DFT results

With r2SCAN, we obtain for BaSi2 (P4332) (+0.75% biaxial strain in the (001) plane) a V/N of 25.7 A^3/atom. Experimentally, unstrained BaSi2 (P-3m1) has a volume of 25.20 Å³/atom (diffraction). With r2SCAN, we obtain for CaLaRh2In4 (No. 38) an optical dielectric constant (real part, 633 nm) of 1.1 and an imaginary permittivity ε″ at 633 nm of 16. Calculations on L12 MnNi3 (Pm-3m) with r2SCAN yield a N_3d(E_F) of Mn in states/(eV·Mn atom) of 0.18 and a N_3d(E_F) of Ni in states/(eV·Ni atom) of 0.41. With r2SCAN and r2SCAN+rVV10, we obtain for BaAg2GeSe2S2 (No. 5) a maximum Pockels coefficient r_max of 4.36 pm/V, a largest EO figure of merit n³r of 74.1 pm/V and a largest n³r divided by the dielectric constant along the field of 5.99 pm/V. With r2SCAN+rVV10, we obtain for Y6PTe5 (No. 12) a Drude plasma energy ħΩ_p of 2.33 eV, an rms electron group velocity at E_F of 3.43 ×10⁵ m/s, a λ × ρ_0 of 33.0 ×10⁻¹⁶ Ω m², a minimum plasma energy ħω_p of 2.13 eV, a largest intraband plasma frequency of 2.62 eV and a product of bulk resistivity and mean free path (ρ_0λ) along the optimal axis of 26.9 ×10⁻¹⁶ Ω m². Calculations on Cu3Au8In2 (No. 65) with r2SCAN yield an imaginary part of the interband dielectric function at 3 eV of 9.2 and an imaginary part of the interband dielectric function at 5 eV of 4.3. Calculations on BaPt4Si4 (No. 87) with r2SCAN yield a formation energy from the elements of -0.88 eV/atom. With r2SCAN+rVV10, we obtain for CaGa4O7(110) [C2/c] covered by Ti3AlN(111) [Pm-3m] a minimum distance across the interface d_min of 1.91 Å and an interface dipole potential of 0.98 eV. Calculations on CaMnB2O5 (No. 14) with r2SCAN+U yield a Pugh ratio (K/G) of 2.34, a speed of longitudinal sound waves of 7.04 km s⁻¹, a transverse speed of sound of 3.67 km s⁻¹, an average sound velocity of 4.11 km s⁻¹, a Debye temperature θ_D of 553 K and a minimum phonon thermal conductivity of 1.6 W m⁻¹ K⁻¹. With r2SCAN+rVV10, we obtain for In2Te5 (No. 12) a bulk modulus K of 20 GPa. Calculations on LiTiMoS4 (Imma) with r2SCAN yield a formation energy from the elements of -1.23 eV/atom. Calculations on HfNb2WO10 (No. 99) with r2SCAN yield a V/N of 14.4 A^3/atom. Calculations on δ-Y2S3 with r2SCAN yield a pressure derivative of the band gap of -35.4 meV/GPa, a calculated bandgap volume deformation potential α_V of 2.51 eV, a calculated logarithmic volume derivative of the minimum direct bandgap of 2.51 eV and a hydrostatic bulk modulus of 70.8 GPa. With r2SCAN, we obtain for HfTi5N5 (No. 12) a shear modulus of 142 GPa, a tensile modulus of 358 GPa, a Poisson's ratio (μ) of 0.26, a ρ of 6.84 g cm⁻³, a hydrostatic bulk modulus of 247 GPa and a universal anisotropy of 0.06. Calculations on NaSc3Ga4Hf2N10 (R3m) (compare: mixture) with BEEF-vdW against the same mixture relaxed again yield a reaction energy for formation from competing phases with the BEEF-vdW functional of 26 meV/atom. With DD-RSH-CAM, we obtain for Li_Cd in ordered CdSe0.25S0.75 (No. 160) (3a (0, 0, 0.75)) (remark: further charges may be stable) an ε(−/+) − E_v of 0.50 eV and an E_c − ε(−/+) of 1.72 eV. With Boltzmann equation in PET-OMat, on a structure that the potential relaxed and DFT didn't, we obtain for Ni2GeO4 (No. 227) (temperature: 300) a fractional contribution of the wave-like channel to κ_ph at T = 300 K from the BTE using a machine-learning potential (MLP) of 2.00 %, a four-phonon scattering fraction for heat-carrying phonons at 300 K (BTE, MLIP) of 3.0 %, a MFP below which phonons contribute 50% of κ_lat at 300 K (ML potential, BTE) of 124.1 nm, a MLIP lattice thermal conductivity in the a direction at 300 K from the phonon BTE of 28.69 W m⁻¹ K⁻¹, a MLIP-based phonon thermal conductivity in the b direction at 300 K from Boltzmann transport theory of 28.69 W m⁻¹ K⁻¹ and a lattice thermal conductivity along the c axis at 300 K (BTE, MLIP) of 28.69 W m⁻¹ K⁻¹. Calculations on O vacancy in La4Zr3O12 (P1) (site 1a at 0.66 0.49 0.18) with DD-RSH-CAM yield an ε(+/2+) − E_v of 4.88 eV, an E_c − ε(+/2+) of 1.69 eV, an ε(0/+) − E_v of 5.23 eV, an E_c − ε(0/+) of 1.34 eV, an ε(−/0) − E_v of 5.49 eV and an E_c − ε(−/0) of 1.08 eV. Calculations on Cu(AsF6)F (Imma) with r2SCAN yield a shortest As–F bond length of 1.70 Å and a shortest Cu–F bond length of 1.84 Å. Calculations on Ba2In (No. 189) with PBEsol yield a formation energy from the elements of -0.31 eV/atom. Calculations on ilmenite-type CaPbO3 with SevenNet-0 (machine-learned potential) yield a lowest zone-center optical phonon frequency (negative if imaginary) of 91.03 1/cm. Calculations on ScFe2CP (Cmcm) with r2SCAN yield a total magnetic moment per atom of 0.00 Bohr magnetons per atom. With r2SCAN, we obtain for InMo2O7F (No. 13) a m_h* (∥ a) of 0.98 m₀ and a c-axis hole mass m_h,c of 4.8 m₀. With r2SCAN, we obtain for SrIn5 (No. 191) a formation energy from the elements of -0.30 eV/atom. With r2SCAN+rVV10, we obtain for P63mc ZnO(10-10) on P4/mbm RbAlF4(100) a work of separation (WoS) of 0.869 J/m^2, a minimum distance across the interface d_min of 1.90 Å and an interface dipole potential of -0.157 eV. With r2SCAN, we obtain for Cr4IrCoSi2 (P-4m2) (remark: doubtful) a V/N of 12.4 A^3/atom. Calculations on La2Rh4GaGe3 (No. 115) with r2SCAN yield a bulk modulus K of 138 GPa. With r2SCAN, we obtain for Sc2Ni3 (No. 64) a bulk modulus K of 130 GPa. With r2SCAN+rVV10 with HSE06 band edges, we obtain for ZnSiAs2(100) [I-42d] on top of ZnP2(001) [P4_32_12] a VBO (ZnSiAs2 − ZnP2) of 0.696 eV and a CBO (ZnSiAs2 − ZnP2) of 0.265 eV. Calculations on ScZrFe2 (No. 123) with r2SCAN yield a total magnetic moment per atom of 0.67 Bohr magnetons per atom. Calculations on BaCuTeO6 (P312) with PBEsol+DMFT yield a long-time d-shell moment in the paramagnet (maximum over sites) of 0.244 Bohr magnetons, a largest instantaneous d-shell moment m_inst of 0.976 Bohr magnetons and a m*/m_band of 1.256. Calculations on an isolated sheet of Fe2Te (No. 164) (number of layers: 1) with rVV10 yield a cleavage energy E_cl of 0.56 J/m^2.